Calculated properties

[r2SCAN+rVV10 with HSE06 band edges] R-3c ZnCO3(10-14) on P21/c La2SiO5(10-1): VBO (ZnCO3 − La2SiO5) = -0.434 eV, CBO (ZnCO3 − La2SiO5) = -0.837 eV
[r²SCAN] CsSc5S8 [C2/m, monoclinic]: nearest-neighbour Sc–S distance = 2.49 Å, nearest-neighbour Cs–S distance = 3.59 Å
[r²SCAN] Ca6AgGa2 [P42/mnm, tetragonal]: PDOS(EF) of calcium 3d orbitals per eV per atom of Ca = 0.27, PDOS(EF) of silver 4d orbitals per eV per atom of Ag = 0.012, PDOS(EF) of gallium 4s orbitals per eV per atom of Ga = 0.018, PDOS(EF) of gallium 4p orbitals per eV per atom of Ga = 0.28
[r²SCAN] Hf2PSe2 [R-3m]: resistivity temperature coefficient α at 300 K = 0.35 % per K, volume resistivity at 77 K = 9.8 μΩ cm, resistivity of a 8 nm nanowire along the most favorable of the three axes at 300 K = 49 μΩ cm, current-weighted MFP at 300 K = 4.8 nm, τ_Drude (300 K) = 6.6 fs, carrier thermal conductivity at 300 K according to the Wiedemann–Franz law = 14 W/m-K
[r2SCAN with HSE06 band edges] MgZrN2 [R-3m], O on N's site (remark: further charges may be stable): transition level ε(+/0) measured down from the CBM = 0.00 eV
[r2SCAN+rVV10] LiPtGa [P63/mmc]: computed VBM–CBM gap = 0.00 eV
[r²SCAN] Zr2NiAl [P21/m, monoclinic]: CIE L* = 77, color coordinate a* = 2, b* (CIELAB color) = 0.00, chroma (C*ab) = 2
[BEEF-vdW] Al5P2As3 [C2], (100) surface, 17.7 Å film: surface electron affinity (EA) = 4.64 eV
[r²SCAN] Ca5Ga2N4 [Cmce, orthorhombic]: elastic modulus c44 = 54.4 GPa, elastic modulus c55 = 52.0 GPa, elastic modulus c66 = 45.8 GPa
[r2SCAN with spin–orbit coupling] Ga2Te5 [I4/m] (remark: The undoped crystal's own electrons and holes change the coefficient by 10 μV/K or more up to 10¹⁸ per cm³ at 900 K, and the second set's often at heavier doping and lower temperature too. Those values hang on the gap, and on giving electrons and holes the same relaxation time. r2SCAN usually makes a gap too narrow. HSE06 gives these bands a gap of 1.44 eV): number density of carriers of each sign without doping at 600 K = 2.1e+15 cm⁻³, number density of carriers of each sign without doping at 900 K = 1.8e+17 cm⁻³
[PBE0] HfO2 [Pca21], Si on Hf's site next to Y on Hf's site (remark: the host may rearrange around Si_Hf–Y_Hf(+1); the host may rearrange around Si_Hf–Y_Hf(+2)): transition level ε(2+/+) measured from the VBM = 0.80 eV
[r2SCAN with HSE06 band edges] diamond (111)–TaIr interface (remark: this method failed its lab check): n-SBH = 4.18 eV, p-SBH = 1.12 eV
[r²SCAN] YbReN3 [C2/c, monoclinic]: net magnetic moment μ = 0.00 μB per atom
[rMS-RPBEl] Al5NP4 [I-4, tetragonal], point defect N_P×, supercell size: 30 atoms: computed maximum bandgap in the neighbourhood of the Fermi energy = 1.691 eV, computed HOMO-LUMO gap = 1.691 eV
[r²SCAN] TiRh6Al [P4/mmm, tetragonal]: average atomic basin volume of titanium from Bader analysis = 8.8 Å^3, average atomic basin volume of rhodium from Bader analysis = 16.0 Å^3, average atomic basin volume of aluminum from Bader analysis = 5.5 Å^3
[r2SCAN+U] CoPaF6 [R-3, rhombohedral]: magnitude of the spin contribution to the cobalt magnetic moment in the presence of SOC = 2.65 μB, magnitude of the spin contribution to the protactinium magnetic moment in the presence of SOC = 0.76 μB, net spin magnetisation including spin-orbit coupling = 3.94 μB per formula unit
[HSE] BaCuScTe3 [Cmcm, orthorhombic], (011) facet, Cu-terminated, with 2 Te beneath, from the bulk band edges: surface electron affinity (EA) = 4.24 eV
[GGA-PBEsol] Mo2RhPt [Pmmm, orthorhombic]: N(E) within ~0.2 eV of EF = 0.729 states/eV per atom, avg. Fermi velocity vF = 4.334 10⁵ m/s, polycrystalline shear modulus in the Voigt-Reuss-Hill approximation = 165.0 GPa, E_Hill = 418.3 GPa, direction-averaged Drude plasma frequency = 6.182 eV, bulk resistivity × MFP, directional mean = 8.097 10⁻¹⁶ Ω m²
[r2SCAN+U] ZnCoGeO4 [P4122, tetragonal]: electron effective mass = 0.33 mₑ
[rMS-RPBEl] Nb2Ni [I4/mcm, tetragonal]: N(E) within ~0.2 eV of EF = 1.151 states/eV per atom
[r²SCAN] HfNbCoSi2 [C2/m, monoclinic]: N(EF) with SOC = 0.47 per eV per atom, binding energy per atom relative to free atoms (SOC included) = 6.02 eV per atom
[r²SCAN] ZrNbSn [I4/mmm, tetragonal]: CIE L* = 78, color coordinate a* = 2, b* (CIELAB color) = 4, chroma (C*ab) = 4
[revPBE] rhombohedral perovskite CsGeI3 (remark: it relaxed far from the starting structure): unit-cell edge length a = 8.767 Å, length of lattice vector c = 12.941 Å; vs measured: a = 8.358, c = 10.61 Å (293 K, diffraction)
[r²SCAN] TaFeRuSi [F-43m, cubic]: E_f = -0.42 eV per atom